Crystal  Space group  Case  Method  Remark  Result  experimental value
amorphous Si41B34Na25 oxide  -  -  r2SCAN+rVV10  a learned potential made the glass  vibrational entropy at 300 K 1.88 k_B per atom; zero-point vibrational energy (ZPVE) 104 meV/atom  -
Pt₁₆Sn₁₆S₁₅  R3, no. 146  -  r2SCAN, harmonic, at constant volume  -  lattice specific heat at 298 K in the harmonic approximation (r2SCAN) 1090 J/(mol K)  -
ZnInGaOx glass (Zn:In:Ga = 65:30:5)  -  -  r2SCAN+rVV10  a learned potential made the glass  vibrational entropy at 300 K 2.79 k_B per atom; zero-point vibrational energy (ZPVE) 58.6 meV/atom  -
Hf₃RhCo₂ (1 1 0)  P4/mmm, no. 123  8.9 Å thick film  PBEsol+DMFT  -  electronic specific heat coefficient C_el/T 13.434 mJ/(mol K²)  -
Y2ScPtGa3Ge2  Amm2  -  r2SCAN  -  energy above the convex hull 14 meV/atom; E_coh per atom 4.68 eV per atom; density of states at the Fermi level 0.46 per eV per atom; bare Sommerfeld coefficient 9.81 mJ/(mol K²); ρ_calc 7.46 g/cm^3; formation enthalpy with spin-orbit coupling -0.879 eV per atom  -
CaZn₁₁Ga  C2/m, no. 12  -  r2SCAN  -  energy above the convex hull 61 meV/atom; E_coh per atom 1.76 eV per atom; density of states at the Fermi level 0.20 per eV per atom; bare Sommerfeld coefficient 6.1 mJ/(mol K²); ρ_calc 6.82 g/cm^3  -
MgPd₃Au₂  P6̄2m, no. 189  -  r2SCAN  -  energy above the convex hull 53 meV/atom; E_coh per atom 3.84 eV per atom; density of states at the Fermi level 0.36 per eV per atom; bare Sommerfeld coefficient 5.10 mJ/(mol K²); ρ_calc 12.76 g/cm^3; formation enthalpy with spin-orbit coupling -0.365 eV per atom  -
barium dititanate (BaTi₂O₅)  C2, no. 5  -  r2SCAN  -  molar heat capacity at constant volume at 50 K 24.0 J/(mol K); molar heat capacity at constant volume at 100 K 64.0 J/(mol K); molar heat capacity at constant volume at 200 K 123.2 J/(mol K); molar heat capacity at constant volume at 298 K 153.6 J/(mol K); molar heat capacity at constant volume at 600 K 184.8 J/(mol K); molar heat capacity at constant volume at 1000 K 193.6 J/(mol K)  -
CuCrO2  R-3m  -  harmonic phonons in HSE06 (as a correction to r2SCAN's, with PBEsol+U's Born charges)  -  phonon entropy at 298 K calculated with the HSE06 hybrid functional 73.2 J/(mol K); isochoric phonon heat capacity at 298 K (harmonic, HSE06 hybrid functional) 73.6 J/(mol K); HSE06 ratio of the top to the bottom of the first phonon gap (1 if gapless) 1; HSE06 most negative phonon frequency (0 if no imaginary modes) 0 cm⁻¹; average phonon frequency (HSE06) 381 cm⁻¹; zero-point vibrational energy calculated with HSE06 70.8 meV/atom  heat capacity 76.52 J/(mol K) (powder, 298.15 K, DSC and drop calorimetry)
CaRhAs  P6̄m2, no. 187  -  PBEsol+DMFT  -  electronic specific heat coefficient C_el/T 6.075 mJ/(mol K²)  -
Ca₂Mg₃Ag₄  Cmce, no. 64  -  r2SCAN  -  energy above the convex hull 38 meV/atom; E_coh per atom 2.52 eV per atom; density of states at the Fermi level 0.47 per eV per atom; bare Sommerfeld coefficient 9.99 mJ/(mol K²); ρ_calc 4.81 g/cm^3  -
CdPtSbO₆  P3̄1c, no. 163  -  r2SCAN  -  energy above the convex hull 72 meV/atom; E_coh per atom 4.01 eV per atom; density of states at the Fermi level 0.41 per eV per atom; bare Sommerfeld coefficient 8.73 mJ/(mol K²); ρ_calc 7.71 g/cm^3; formation enthalpy with spin-orbit coupling -1.094 eV per atom  -